Ruddlesden–Popper Ba3Zr2O7, T = 300 K by DFT (r2SCAN) => frequency at which the normalised accumulated lattice thermal conductivity reaches 50% 82 1/cm, frequency at which the normalised accumulated lattice thermal conductivity reaches 90% 296 1/cm
Ba2SrBN3 [P4/mmm, tetragonal] by DFT (r2SCAN) => absolute value of eQV_zz/h at the strontium nucleus 72.4 MHz, maximum strontium nuclear quadrupole resonance (NQR) frequency 12.1 MHz, main component Vzz of the EFG tensor at B -3.34 ×10²¹ V/m², asymmetry parameter η of the B EFG tensor 0.00, absolute value of eQV_zz/h at the boron nucleus 3.28 MHz, maximum boron nuclear quadrupole resonance (NQR) frequency 1.64 MHz
Li2In2SiS6 [Cc, monoclinic], T = 300 K by DFT (r2SCAN) => a-axis lattice thermal conductivity of a single 100 nm grain 1.4 W m-1 K-1, κL ∥ b (within one 100 nm grain) 1.0 W m-1 K-1, κL along c in a single 100 nm grain 1.5 W m-1 K-1
RhZn3As3 [P1] by r2SCAN+rVV10 => mass density 6.79 g/cc, energy relative to competing phases 83 meV per atom, cohesive energy 3.13 eV/atom, N(EF) 0.10 per eV per atom
Cu2GaBS4 [I-4, tetragonal], point defect Mg(Ga) by r2SCAN with HSE06 band edges => number of unpaired electrons in the 0 charge state 1, number of unpaired electrons in the -1 charge state 0.00
baddeleyite-type NbON [P21/c, monoclinic] by DFT (r2SCAN) => r2SCAN gap without SOC 1.99 eV [lab value: NbON (P21/c): optical gap = 2.1 eV (at an unstated temperature, on a film)]
Ca6Mg5Al [Immm, orthorhombic] by DFT (r2SCAN) => ε2 at 0.5 eV excluding the intraband (Drude) term 41, ε2 at 0.75 eV excluding the intraband (Drude) term 13, ε2 at 1 eV excluding the intraband (Drude) term 7.7, ε2 at 1.25 eV excluding the intraband (Drude) term 11, ε2 at 1.5 eV excluding the intraband (Drude) term 11, ε2 at 2 eV excluding the intraband (Drude) term 11
TiAu4 [C2/m], Li substituting for Au, 1 in 24 by hybrid DFT (HSE06) => ΔE_sub -0.56 eV
Mg2CoNiGe2 [Ibam, orthorhombic] by DFT (r2SCAN) => ΔEf -0.28 eV/atom
MgTi6S12 [C2/m, monoclinic] by DFT (r2SCAN) => average QTAIM atomic volume of Mg 5.7 Å³, average QTAIM atomic volume of Ti 8.9 Å³, average QTAIM atomic volume of S 26.1 Å³
C20H22F4I2N4O2 [P-1, triclinic] by r2SCAN+SOC => hole-band spin splitting 0.00 meV, k-linear spin-splitting coefficient of the valence band 0.00 eV Å, conduction band spin-splitting energy 0.00 meV, linear spin-splitting coefficient of the conduction band 0.00 eV Å
HfPtRhIn [F-43m, cubic] by rSCAN (remark: doubtful: it includes the strain energy of another functional's geometry) => ΔEf -0.85 eV/atom
Sc13Ni2 [P-1, triclinic] by DFT (r2SCAN) => occupation n_3d per Sc atom 1.9, DOS-weighted average of E − EF over occupied Sc 3d states -1.05 eV, occupation n_3d per Ni atom 8.8, DOS-weighted average of E − EF over occupied Ni 3d states -2.25 eV
TbNi4Au [F-43m, cubic] by DFT (r2SCAN) (remark: metallic, and in good metals electrons carry most of the heat) => bulk-to-shear modulus ratio 2.29, longitudinal elastic wave velocity (vl) 4.65 km s⁻¹, transverse sound velocity 2.44 km s⁻¹, average sound velocity 2.73 km s⁻¹, Debye temperature θD 339 K, minimum lattice thermal conductivity κ_min 0.92 W m-1 K-1
MnCr(PO4)2 [P21/m], at 300 K by r2SCAN+U => a-axis lattice thermal conductivity 10 W m-1 K-1, κL along b 10 W m-1 K-1, c-axis lattice thermal conductivity 10 W m-1 K-1
Ca5Mg4V6O24 [Fddd] by hybrid DFT (HSE06) => average volume per atom 12.3 Å^3/atom
Rb2Te3 [Pnma, orthorhombic], point defect Sb(Te), growth environment most conducive to this defect, lattice site 4c (0.38, 0.25, 0.17) by r2SCAN+rVV10 with HSE06 band edges => formation energy with the Fermi level at midgap 0.61 eV
PbS2 [R-3m, rhombohedral] by r2SCAN+D3(BJ) (remark: doubtful: it relaxed to a cell whose proportions differ from the given one's by over 8%; without LO-TO splitting) => top zone-centre optical mode 284 1/cm
(102)-oriented SrAu3Ga4 surface [P4/mmm, tetragonal], Ga-terminated, with AuGa beneath by DFT (r2SCAN) => E_vac − EF 3.91 eV
C14H14N4O6 [P-1], at 1 GPa by DD-RSH-CAM => calculated direct band gap 5.931 eV
VFe4 [I4/mmm, tetragonal] by rVV10 (remark: doubtful: it includes the strain energy of another functional's geometry) => ΔEf -0.08 eV/atom
Ge35Sb21S31Te13 glass by r2SCAN+rVV10 (remark: a learned potential made the glass) => harmonic cV at 100 K 0.213 J/g·K, harmonic cV at 150 K 0.258 J/g·K, harmonic cV at 200 K 0.281 J/g·K, harmonic cV at 250 K 0.294 J/g·K, harmonic cV at 300 K 0.302 J/g·K, harmonic cV at 400 K 0.310 J/g·K
BaPdSi [P213, cubic], electrons in the conduction band by r2SCAN+SOC (remark: The undoped crystal's own electrons and holes change the coefficient by 10 μV/K or more up to 10²¹ per cm³ at 300 K, up to 10²¹ at 600 K and up to 10²¹ at 900 K, and the second set's often at heavier doping and lower temperature too. Those values, of which some even have their sign reversed, hang on the overlap, and on giving electrons and holes the same relaxation time. HSE06 gives these bands no gap) => Seebeck coefficient S at T = 600 K and doping concentration 1e+18 cm⁻³ 16 μV K⁻¹, Seebeck coefficient S at T = 600 K and doping concentration 1e+19 cm⁻³ 16 μV K⁻¹, Seebeck coefficient S at T = 600 K and doping concentration 1e+20 cm⁻³ 16 μV K⁻¹, Seebeck coefficient S at T = 600 K and doping concentration 1e+21 cm⁻³ 13 μV K⁻¹
MoNi9Zn2 [P4/mmm] by DFT (r2SCAN) => ħω_p 2.48 eV, rms electron group velocity at EF 2.33 ×10⁵ m/s, product of electrical resistivity ρ and carrier mean free path λ 21.9 ×10⁻¹⁶ Ω m², minimum plasma energy ħω_p 1.11 eV, plasma frequency along the direction where it is highest 2.93 eV, resistivity scaling figure of merit ρλ for the best axis 15.3 ×10⁻¹⁶ Ω m²